Compound & Symmetry & System & Method & Remark & Result & experiment \\
\hline
Th$_{4}$OsBi$_{3}$ & #13 & - & r2SCAN+rVV10 & - & magnetic moment 0.00 μ_B/atom & - \\
SrCdAlF$_{7}$ & #14 & - & DFT (r2SCAN) & - & D$_{calc}$ 4.79 g/cm^3; energy above the convex hull of competing phases 29 meV/atom; atomisation energy per atom 4.82 eV per atom & - \\
Cu2OCl2 & Fddd & - & DFT-PBEsol & - & volume 17.6 A^3/atom & volume 17.32 Å³/atom (293 K, diffraction) \\
SrY$_{2}$Si$_{3}$O$_{10}$ & #2 & nitrogen incorporated on the oxygen sublattice (N$_{O}$), site 2i at 0.24 0.89 0.49 & r2SCAN with HSE06 band edges & - & double donor level (+2/+1) above E$_{v}$ 0.94 eV; double donor level (+2/+1) below E$_{c}$ 5.88 eV; donor level (+1/0) above E$_{v}$ 1.58 eV; donor level (+1/0) below E$_{c}$ 5.23 eV; acceptor level (0/-1) above E$_{v}$ 2.69 eV; acceptor level (0/-1) below E$_{c}$ 4.13 eV & - \\
C8H8BrNO2 & P21 & - & r2SCAN+rVV10 & - & magnitude of the Br quadrupole coupling constant 554 MHz; highest nuclear quadrupole resonance frequency of bromine 277 MHz & - \\
Ga$_{2}$AsSb(110) with a TiAl overlayer & - & - & DFT (r2SCAN) & - & interface energy E$_{int}$ 0.45 J m⁻² & - \\
ordered GaP$_{0.2}$As$_{0.2}$Sb$_{0.6}$ & #160 & on the lattice of Al5PAsSb3 & hybrid DFT (HSE06) & - & calculated bandgap 0.00 eV & - \\
TiAuIn & #216 & - & hybrid DFT (HSE06) & - & calculated smallest direct gap 1.161 eV & - \\
Re2FeB & P63/mmc & - & DFT (r2SCAN) & - & G 94 GPa; modulus of elasticity in tension 250 GPa & - \\
Zr$_{2}$PtAuAl$_{2}$ & #187 & - & DFT (r2SCAN) & - & reflectivity (450 nm) 53 %; reflectivity (550 nm) 52 %; reflectivity (633 nm) 53 %; reflectivity (650 nm) 52 % & - \\
Na$_{2}$CuTiO$_{4}$ & #12 & - & r2SCAN+U & - & D$_{calc}$ 4.32 g/cm^3 & - \\
ordered Sc$_{0.5}$In$_{0.5}$N & #115 & - & sX-LDA & - & calculated smallest direct gap 2.464 eV & - \\
Y$_{4}$Te$_{2}$SeS$_{4}$ & #12 & - & r2SCAN+rVV10 & - & rms displacement of Se along the a axis at 298 K 0.174 Å; root-mean-square displacement of selenium atoms along b at 298 K 0.086 Å; r.m.s. amplitude of thermal vibration of Se along the c-axis at T = 298 K 0.174 Å; rms displacement of S along the a axis at 298 K 0.083 Å; root-mean-square displacement of sulfur atoms along b at 298 K 0.097 Å; r.m.s. amplitude of thermal vibration of S along the c-axis at T = 298 K 0.083 Å & - \\
ordered Ge$_{0.25}$Si$_{0.75}$O$_{2}$ & #154 & excess electron self-trapped as a small polaron & DFT (r2SCAN) & - & polaron stabilization energy 0.86 eV; depth of the level below the bottom of the conduction band 3.25 eV; lattice deformation energy 2.39 eV; barrier height for site-to-site hopping 0.84 eV & - \\
Ta$_{4}$Ir$_{5}$ & #139 & - & DFT (r2SCAN) & elastically unstable & 11 component of the elastic stiffness tensor in Voigt notation 260 GPa; 12 component of the elastic stiffness tensor in Voigt notation 410 GPa; 13 component of the elastic stiffness tensor in Voigt notation 239 GPa; 33 component of the elastic stiffness tensor in Voigt notation 402 GPa; 44 component of the elastic stiffness tensor in Voigt notation 196 GPa; 66 component of the elastic stiffness tensor in Voigt notation 139 GPa & - \\
Sr2Mg4Sn3Ge & P-4m2 & - & DFT (r2SCAN) & - & DOS at E$_{F}$ 0.24 per eV per atom & - \\
Bi2O2(SO4) & C2/c & - & DFT (r2SCAN) & - & highest longitudinal-optic (LO) polar mode frequency 1178 1/cm & - \\
Y2Ni2Pt5Ga & P4/mbm & - & DFT (r2SCAN) & - & average Bader charge of Y 1.81 e; average Bader charge of Ni -0.03 e; average Bader charge of Pt -0.83 e; average Bader charge of Ga 0.58 e & - \\
La$_{2}$FeSi$_{3}$ & #69 & - & DFT (r2SCAN) & - & ΔH$_{f}$ -0.66 eV per atom & - \\
Sc$_{3}$TaFe$_{8}$ & #160 & - & DFT (r2SCAN) & - & Sc 3d PDOS at E$_{F}$ (states/eV/Sc atom) 0.17; Ta 5d PDOS at E$_{F}$ (states/eV/Ta atom) 0.42; Fe 3d PDOS at E$_{F}$ (states/eV/Fe atom) 0.28 & - \\
ordered CaNi$_{2}$Sn$_{0.5}$Si$_{0.5}$ & #164 & - & DFT (r2SCAN) & metallic, and in good metals electrons carry most of the heat & B/G ratio 2.06; longitudinal acoustic velocity 4.88 km s⁻¹; transverse sound velocity 2.65 km s⁻¹; v$_{m}$ 2.96 km s⁻¹; T$_{D}$ 334 K; amorphous limit of the lattice thermal conductivity 0.82 W m-1 K-1 & - \\
Zr$_{3}$Co$_{8}$Cu & #160 & - & DFT (r2SCAN) & - & magnetic moment 0.80 μ_B/atom & - \\
Sn$_{2}$AsTe & #166 & - & DFT (r2SCAN) & - & lowest optical phonon frequency at Γ (imaginary shown as negative) 19.74 1/cm & - \\
Ba2VO4 & P21/c & - & r2SCAN+U and HSE06 & - & strongest IR peak position 653 1/cm; infrared intensity I$_{IR}$ of the strongest IR-active phonon 1359 km/mol; total integrated IR intensity 5727 km/mol; highest longitudinal-optic (LO) polar mode frequency 801 1/cm & - \\
PaHfSe$_{4}$ & #12 & - & hybrid DFT (HSE06) & - & calculated direct band gap 1.52 eV & - \\
NbPd7 & Fm-3m & at 3 GPa & DFT-PBEsol & - & bulk modulus K 232 GPa & - \\
CaNi$_{2}$SiAs & #107 & - & PET-OMat-S (machine-learned potential) & without LO-TO splitting & maximum zone-center phonon frequency (no LO-TO splitting) 339 1/cm & - \\
Co3Ga2 & P4/mmm & - & r2SCAN+rVV10 & - & volume 11.5 A^3/atom & - \\
LiYSiO$_{4}$ & #14 & at 300 K & DFT (r2SCAN) & - & frequency ω at which the normalized cumulative κ$_{L}$ reaches 50% 75 1/cm; frequency ω at which the normalized cumulative κ$_{L}$ reaches 90% 166 1/cm & - \\
LiAc$_{3}$V$_{2}$O$_{9}$ & #5 & - & hybrid DFT (HSE06) & - & size of the largest magnetic moment inside any vanadium atomic sphere 0.74 μB & - \\
ZnO & #186 & at 300 K & DFT (r2SCAN) & - & frequency ω at which the normalized cumulative κ$_{L}$ reaches 50% 72 1/cm; frequency ω at which the normalized cumulative κ$_{L}$ reaches 90% 165 1/cm & - \\
GdRuGa3 & Pm-3m & - & DFT (r2SCAN) & - & average Bader charge of Gd 1.46 e; average Bader charge of Ru -0.95 e; average Bader charge of Ga -0.17 e & - \\